zircon ScVO4, -3.6% [001] uniaxial strain, lateral dimensions fixed by vdW-DF3-opt2 → energy relative to the unstrained cell 16.38 meV/atom, uniaxial stress, positive in tension -12.74 GPa
Cu4O(AsO4)2 (Pnma) by r²SCAN+U → Curie Weiss temperature -60 K
CuAuSb (P4/nmm) by DFT-r2SCAN → electrons per atom (filled shells, Cu 3d) 9.8, band centre from the Fermi level (filled shells, Cu 3d) -3.16 eV, electrons per atom (filled shells, Au 5d) 9.7, band centre from the Fermi level (filled shells, Au 5d) -4.96 eV, electrons per atom (filled shells, Sb 5s) 1.8, band centre from the Fermi level (filled shells, Sb 5s) -9.52 eV
C12H14I2N2 (P21/c) by r²SCAN+rVV10 → electron mass (along a) 4.5 m_e, electron mass (along b) 8.1 m_e
MgScZn2 (Fm-3m) by DFT-r2SCAN → formation energy -0.34 eV/atom
Te (P3121), external pressure of 2 GPa by DFT-r2SCAN (remark: without LO-TO splitting) → highest zone-center phonon frequency 136 cm-1; vs observed: Te (P3121) at ambient pressure: highest zone-centre phonon = 141.2 cm⁻¹ (powder, Raman)
V2Rh3In (P4/mmm) by r²SCAN + spin-orbit coupling → magnetic anisotropy constant 0.49 MJ/m³, magnetic anisotropy energy 0.13 meV per magnetic atom
W2Cr3Fe (R-3m) by DFT-r2SCAN → Curie temperature 337 K, mean field temperature 477 K, Curie Weiss temperature 477 K, magnon bandwidth 154 meV
NaMgAsO4 (I-4) by DFT-PBEsol (remark: doubtful) → hole mass (harmonic mean over directions) 5.954 m_e
La6Ge2Sb3Te (C2/m) by r²SCAN+rVV10 → mean Bader charge (La) 1.56 e, mean Bader charge (Ge) -1.71 e, mean Bader charge (Sb) -1.54 e, mean Bader charge (Te) -1.30 e
ordered Sr0.5Ca0.5Ge (Pmc21) by DFT-r2SCAN → states at the Fermi level per eV per atom of its element (Sr 4d) 0.44, states at the Fermi level per eV per atom of its element (Ca 3d) 0.28, states at the Fermi level per eV per atom of its element (Ge 4s) 0.025, states at the Fermi level per eV per atom of its element (Ge 4p) 0.18
Sc3HfZr (C2/m) by DFT-r2SCAN → elastic constant (C46) 4.5 GPa